SbRh3 (#221) was studied in PBEsol+DMFT, where its Sommerfeld parameter γ equals 4.460 mJ/(mol K²).
The (10-10) surface plane of Co2Ga2Ge (#164) (3.4 Å thick film) was studied in PBEsol+DMFT, where its Sommerfeld parameter γ equals 15.905 mJ/(mol K²).
Mn2P (I4/mcm) (+2.4% shear strain between [001] and [110]) was studied in PBEsol+DMFT, where its Sommerfeld parameter γ equals 15.375 mJ/(mol K²). Experimentally, unstrained Mn2P (P-62m) has a Sommerfeld coefficient of 23.7 mJ/(mol K²) (by adiabatic calorimetry).
Within PBEsol+DMFT, Fe2PdB2 (P4/mbm) is found to have a Sommerfeld parameter γ of 48.575 mJ/(mol K²).
CoPd (#221) (fixed CoNi cell) was studied in PBEsol+DMFT, where its Sommerfeld parameter γ equals 42.90 mJ/(mol K²).
Within PBEsol+DMFT, Hf2MnCdC (#123) is found to have a Sommerfeld parameter γ of 8.540 mJ/(mol K²).
Within PBEsol+DMFT, VSn2 (P6422) is found to have a Sommerfeld parameter γ of 18.123 mJ/(mol K²).
Within PBEsol+DMFT, TiTaMoCo (Imm2) is found to have a Sommerfeld parameter γ of 15.376 mJ/(mol K²).